crystal  symmetry  case  measured  theory  calculated band gap [eV]
Sr8RhSi2O14  C2  -  -  HSE06 hybrid DFT  2.04
tetragonal CaAu₅Ga  I4̄m2, tetragonal  -  -  HSE06 hybrid DFT  0.00
orthorhombic ZrNb₃WN₅  Imm2, orthorhombic  -  -  HSE06 hybrid DFT  0.00
monoclinic Ag₄Fe₂Sn₂Se₇S  Pm, monoclinic  pressurized to 4 GPa  -  OFR2  0.19
trigonal CsNiSbCl₆  P312, trigonal  -  -  HSE06 hybrid DFT  3.44
monoclinic Cu₂CdGeSe₂S₂  C2, monoclinic  -  -  HSE06 hybrid DFT  1.20
tetragonal Ba₃Zr₂O₇  I4/mmm, tetragonal  -  -  G0W0 with spin-orbit coupling  5.19
monoclinic KVO₂(SeO₄)·3H₂O  P2₁, monoclinic  -  -  r2SCAN meta-GGA  3.25
hexagonal BiTeCl  P6₃mc, hexagonal  -  band gap 0.77 eV (an absorption edge that doping may raise slightly, at 5 K, by infrared transmission, on thin flakes)  HSE06 hybrid DFT  2.06
cubic K₂Sn₂O₃  I2₁3, cubic  -  -  HSE06 hybrid DFT  1.86
rhombohedral BiFeO3  R3c  +5.4% shear strain between [1-100] and [11-20]  -  HSE06 hybrid DFT  3.47
orthorhombic Mg₃Rh₂P₂  Pbcm, orthorhombic  -  -  HSE06 hybrid DFT  0.00
orthorhombic Sr₃CaAu₄Sb₄  Fmm2, orthorhombic  -  -  r2SCAN meta-GGA  0.00
MgCd3S4  P-43m  -  -  HSE06 hybrid DFT  2.70
tetragonal URh₂Pb₂  I4/mmm, tetragonal  -  -  HSE06 hybrid DFT  0.00
monoclinic Mg₃PI₃  Pm, monoclinic  -  -  HSE06 hybrid DFT  3.26